Simulation summary

formula	symmetry	system	theory	result	measured
SnMg4CsSb2	P4/mmm	-	GGA-PBEsol	resistivity at 300 K of a square wire 8 nm wide 95.6 μΩ cm	-
ZnCdMgO3	P3m1	neutral missing Zn atom, 24-atom cell	GGA-PBE	net spin moment of the cell 2 μB; largest spin moment on one atom 0.332 μB	-
WHgBa2O6	Fm-3m	-	a calculation of effective masses (r²SCAN on HSE06's structure, without spin-orbit coupling)	mean hole mass 0.64 mₑ; density-of-states mass of the electrons 0.75 mₑ; electron mass in the lightest direction 0.37 mₑ; electron mass in the heaviest direction 0.37 mₑ; electrons' distance to the next band at their edge 0.41 eV; density-of-states mass of the holes 7.60 mₑ	-
orthorhombic GeS	-	isolated sheet, 3 layers	GGA-PBEsol	surface electron affinity 3.6 eV	GeS (Pnma): surface electron affinity = 4.11 eV (photoemission ionisation energy minus band gap)
zircon-type ScAsO4	-	-	r2SCAN meta-GGA	density 4.371 g/cm³; mean distance to the nearest neighbour 1.769 Å; lattice constant a 6.744 Å; lattice constant c 6.144 Å; mean distance from As to its 4 nearest neighbours 1.693 Å	a = 6.71, c = 6.113 Å (zircon)
TaAu3Te4	P-43m	-	r²SCAN+rVV10	static permittivity 11	-
PdGeI6	R3	-	rev-vdW-DF2	energy of formation -0.2 eV/atom	-
FeF3	Pnma	-	r²SCAN+U	density 3.57 g/cm³	FeF3 (hexagonal): density = 3.52 g/cm³
Mo3TiB4	Amm2	-	r2SCAN meta-GGA	shear modulus 206.8 GPa; Young's modulus 505 GPa	-
Sr3PbF8	Pm-3m	-	PBEsol+D3	volume 16 Å³/atom	-
InTl2NaF6	Fm-3m	-	HSE06 hybrid DFT	calculated least direct gap 5.60 eV; density 6.51 g/cm³; energy above competing phases -19 meV/atom	-
CuNi6B3	P63mc	-	GGA-PBE	net moment 0.0 μB/atom	-
zinc-blende BP	F-43m	+3.38% shear strain between [110] and [001]	GW (G₀W₀@PBE)	calculated smallest direct gap 3.862 eV	BP (F-43m): smallest direct gap = 4.25 eV (film, photo- and electroreflectance)
Ca3SbN	Pm-3m	-	an independent-particle absorption spectrum (r²SCAN, shifted to HSE06's gap)	electronic permittivity by independent particles 8.11; spread of the onset of absorption between polarisations 0.00 eV; calculated height of the onset of absorption above the band gap 0.02 eV	-
La2Ge2Br	I41/amd	-	r2SCAN meta-GGA	density 5.73 g/cm³; energy above competing phases 33 meV/atom; cohesive energy 4.68 eV/atom; states at Fermi level 0.32 per eV per atom	-
SrB3C3	Pm-3n	-	r2SCAN meta-GGA	net moment 0.0 μB/atom	-